Computed values

Q: What does PBEsol+DMFT give for TaTiPtAl3 (P63mc)?
A: The γ is 12.456 mJ/(mol K²).

Q: What does PBEsol+DMFT give for VRe (#221)?
A: The γ is 2.916 mJ/(mol K²).

Q: What does DFT (r2SCAN) give for Gd3BiO3 (#12)?
A: The molar heat capacity at constant volume at 50 K is 53.2 J/(mol K), the molar heat capacity at constant volume at 100 K is 95.2 J/(mol K), the molar heat capacity at constant volume at 200 K is 137.9 J/(mol K), the molar heat capacity at constant volume at 298 K is 154.7 J/(mol K), the molar heat capacity at constant volume at 600 K is 169.4 J/(mol K) and the molar heat capacity at constant volume at 1000 K is 172.9 J/(mol K).

As measured, YAu2 (I4/mmm) has a formation enthalpy of -253.8 kJ/mol (high-temperature direct synthesis calorimetry).
Task: estimate the DFT (r2SCAN) result for YAu2 (I4/mmm).
Answer: ΔE_hull 0.0 meV/atom, cohesive energy per atom 4.57 eV atom⁻¹, N(EF) 0.35 per eV per atom, unrenormalized Sommerfeld coefficient γ0 2.43 mJ/(mol K²), crystal density 12.81 g/cm^3 and formation energy per atom including spin-orbit coupling -0.927 eV atom⁻¹

Task: estimate the PET-OMAD-S (machine-learned potential) result for IrNi (P4/mmm).
Answer: lowest q = 0 optical phonon frequency ν_opt (minus sign if imaginary) 195.3 cm-1, linear CTE α_avg (300 K) 8.128 ppm/K, linear thermal expansion coefficient perpendicular to the c axis at room temperature 6.386 ppm/K, linear thermal expansion coefficient parallel to the c axis at room temperature 11.61 ppm/K, heat-capacity-weighted average of the mode Grüneisen parameters at room temperature 2.150 and Cp at room temperature 47.60 J/(mol K)

Task: estimate the DFT (r2SCAN) result for HfRu2Zn (#123).
Answer: ΔE_hull 88 meV/atom, cohesive energy per atom 5.51 eV atom⁻¹, N(EF) 0.84 per eV per atom, unrenormalized Sommerfeld coefficient γ0 7.88 mJ/(mol K²), crystal density 12.24 g/cm^3 and formation energy per atom including spin-orbit coupling -0.408 eV atom⁻¹

Q: What does a learned potential, harmonic, on a structure that the potential relaxed and DFT didn't give for chalcopyrite magnesium silicon phosphide (MgSiP2)?
A: The first phononic band gap edge ratio from a machine-learned interatomic potential (upper/lower, 1 when there is no gap) is 1.13, the MLIP zero-point energy E_ZPE is 56.1 meV/atom and the vibrational entropy at 298 K by a learned potential is 86.0 J/(mol K).

Experimentally, IrO2 (tetragonal, P42/mnm) has a standard entropy of 51 J/(mol K) (298 K).
Q: What does DFT (r2SCAN) give for iridium oxide (IrO2) (#205)?
A: The S_vib at 50 K is 1.5 J/(mol K), the S_vib at 100 K is 8.4 J/(mol K), the S_vib at 200 K is 26.7 J/(mol K), the S_vib at 298 K is 44.7 J/(mol K), the S_vib at 600 K is 87.0 J/(mol K) and the S_vib at 1000 K is 122.7 J/(mol K).

Q: What does DFT (r2SCAN) give for SrCdO2 (R-3m)?
A: The S at 298.15 K is 108.72 J/(mol K).

Task: estimate the DFT (r2SCAN) result for ScMnCo2C (#123).
Answer: ΔE_hull 208 meV/atom, cohesive energy per atom 5.00 eV atom⁻¹, N(EF) 0.38 per eV per atom, unrenormalized Sommerfeld coefficient γ0 4.45 mJ/(mol K²) and crystal density 6.51 g/cm^3

Task: estimate the DFT (r2SCAN) result for MnRhPt3 (#63).
Answer: ΔE_hull 52 meV/atom, cohesive energy per atom 5.50 eV atom⁻¹, N(EF) 0.88 per eV per atom, unrenormalized Sommerfeld coefficient γ0 10.40 mJ/(mol K²), crystal density 16.75 g/cm^3 and formation energy per atom including spin-orbit coupling -0.349 eV atom⁻¹

Measurements on unstrained VN (B1, Fm-3m) find a Sommerfeld coefficient of 8.6 mJ/(mol K²) (low-temperature specific heat).
Task: estimate the PBEsol+DMFT result for vanadium nitride (VN) (#189) (using the TiN cell parameters).
Answer: γ 1.998 mJ/(mol K²)

Task: estimate the DFT (r2SCAN) result for YRh3Ge2 (#191).
Answer: ΔE_hull 25 meV/atom, cohesive energy per atom 5.56 eV atom⁻¹, N(EF) 0.25 per eV per atom, unrenormalized Sommerfeld coefficient γ0 3.60 mJ/(mol K²) and crystal density 8.95 g/cm^3

Task: estimate the DFT (r2SCAN) result for Ca8Au2Bi (C2/m).
Answer: ΔE_hull 88 meV/atom, cohesive energy per atom 2.88 eV atom⁻¹, N(EF) 0.54 per eV per atom, unrenormalized Sommerfeld coefficient γ0 14.1 mJ/(mol K²), crystal density 4.27 g/cm^3 and formation energy per atom including spin-orbit coupling -0.535 eV atom⁻¹

Q: What does DFT (r2SCAN) give for Ti5CN4 (#166)?
A: The ΔE_hull is 11 meV/atom, the cohesive energy per atom is 6.78 eV atom⁻¹, the N(EF) is 0.39 per eV per atom, the unrenormalized Sommerfeld coefficient γ0 is 9.2 mJ/(mol K²) and the crystal density is 5.31 g/cm^3.

Task: estimate the r2SCAN+DMFT at 600 K with a fixed double counting result for NbVMn4 (F-43m) (double counting: fixed, bands: r2scan, kelvin: 600).
Answer: magnetic-ion contribution to the states at the poorer edge of the DMFT gap (0 if there is no gap or a wide band sets it) 0.00 % and electronic heat capacity coefficient by DMFT 44.4 mJ/(mol K²)

Q: What does DFT (r2SCAN) give for Ca3GaN3 (#63)?
A: The molar heat capacity at constant volume at 50 K is 19.6 J/(mol K), the molar heat capacity at constant volume at 100 K is 65.1 J/(mol K), the molar heat capacity at constant volume at 200 K is 119.7 J/(mol K), the molar heat capacity at constant volume at 298 K is 143.5 J/(mol K), the molar heat capacity at constant volume at 600 K is 165.2 J/(mol K) and the molar heat capacity at constant volume at 1000 K is 171.5 J/(mol K).

Task: estimate the r2SCAN+rVV10 result for Sr19In8N7 (Fm-3m).
Answer: ΔE_hull 0.0 meV/atom, cohesive energy per atom 3.40 eV atom⁻¹, N(EF) 0.19 per eV per atom, unrenormalized Sommerfeld coefficient γ0 15.0 mJ/(mol K²) and crystal density 4.73 g/cm^3

Task: estimate the r2SCAN+U result for BaYMn2O5 (#123).
Answer: ΔE_hull 0.0 meV/atom, N(EF) 0.08 per eV per atom, unrenormalized Sommerfeld coefficient γ0 1.80 mJ/(mol K²) and crystal density 5.88 g/cm^3

Q: What does DFT (r2SCAN) give for BaIn6 (#63)?
A: The ΔE_hull is 38 meV/atom, the cohesive energy per atom is 2.68 eV atom⁻¹, the N(EF) is 0.23 per eV per atom, the unrenormalized Sommerfeld coefficient γ0 is 3.85 mJ/(mol K²) and the crystal density is 6.52 g/cm^3.

Q: What does PET-OMAD-S (machine-learned potential) give for Co2HfSi2 (I4/mmm)?
A: The lowest q = 0 optical phonon frequency ν_opt (minus sign if imaginary) is 138.2 cm-1, the linear CTE α_avg (300 K) is 8.556 ppm/K, the heat-capacity-weighted average of the mode Grüneisen parameters at room temperature is 1.785, the Cp at room temperature is 107.55 J/(mol K) and the S at 298.15 K is 121.90 J/(mol K).

Q: What does DFT (r2SCAN) give for CaNi6Ga6 (#71)?
A: The ΔE_hull is 22 meV/atom, the cohesive energy per atom is 4.04 eV atom⁻¹, the N(EF) is 0.51 per eV per atom, the unrenormalized Sommerfeld coefficient γ0 is 15.6 mJ/(mol K²) and the crystal density is 7.72 g/cm^3.

Q: What does r2SCAN, harmonic, at constant volume give for Co3Mn10N13 (#12)?
A: The harmonic phonon specific heat Cph at 298 K using the r2SCAN functional is 525 J/(mol K).

Q: What does r2SCAN, harmonic, at constant volume give for Zn16Ti7GeO32 (#5)?
A: The harmonic phonon specific heat Cph at 298 K using the r2SCAN functional is 1086 J/(mol K).

Q: What does PBEsol+DMFT give for ordered Mo0.5W1.5Ta (#164)?
A: The γ is 3.219 mJ/(mol K²).

Q: What does r2SCAN+rVV10 give for Ag2ScAlTe4 (#82)?
A: The molar heat capacity at constant volume at 50 K is 96.0 J/(mol K), the molar heat capacity at constant volume at 100 K is 146.4 J/(mol K), the molar heat capacity at constant volume at 200 K is 180.8 J/(mol K), the molar heat capacity at constant volume at 298 K is 190.4 J/(mol K), the molar heat capacity at constant volume at 600 K is 196.8 J/(mol K) and the molar heat capacity at constant volume at 1000 K is 198.4 J/(mol K).

Task: estimate the DFT (r2SCAN) result for Ti2Pd2Cu2InAl (#115).
Answer: ΔE_hull 2 meV/atom, cohesive energy per atom 4.41 eV atom⁻¹, N(EF) 0.49 per eV per atom, unrenormalized Sommerfeld coefficient γ0 9.28 mJ/(mol K²) and crystal density 8.01 g/cm^3

Q: What does PET-MAD, harmonic, on a structure that the potential relaxed and DFT didn't give for Ni5B3 (Cmcm)?
A: The first phononic band gap edge ratio from a machine-learned interatomic potential (upper/lower, 1 when there is no gap) is 1.02, the MLIP zero-point energy E_ZPE is 60.6 meV/atom and the vibrational entropy at 298 K by a learned potential is 163.2 J/(mol K).

Task: estimate the PBEsol+DMFT result for PtCu2Te6 (#162).
Answer: γ 9.549 mJ/(mol K²)

Task: estimate the DFT (r2SCAN) result for YZr2Fe9 (#166).
Answer: ΔE_hull 0.0 meV/atom, cohesive energy per atom 4.91 eV atom⁻¹, N(EF) 0.49 per eV per atom, unrenormalized Sommerfeld coefficient γ0 13.8 mJ/(mol K²) and crystal density 7.28 g/cm^3

Task: estimate the DFT (r2SCAN) result for Sr2Pt3ZnSi4 (#115).
Answer: ΔE_hull 9 meV/atom, cohesive energy per atom 4.92 eV atom⁻¹, N(EF) 0.36 per eV per atom, unrenormalized Sommerfeld coefficient γ0 8.6 mJ/(mol K²), crystal density 8.47 g/cm^3 and formation energy per atom including spin-orbit coupling -0.833 eV atom⁻¹

Task: estimate the DFT (r2SCAN) result for thallium dihydrogen phosphite (TlH2PO3) (#33).
Answer: S_vib at 50 K 35.7 J/(mol K), S_vib at 100 K 72.8 J/(mol K), S_vib at 200 K 122.5 J/(mol K), S_vib at 298 K 158.9 J/(mol K), S_vib at 600 K 240.8 J/(mol K) and S_vib at 1000 K 313.6 J/(mol K)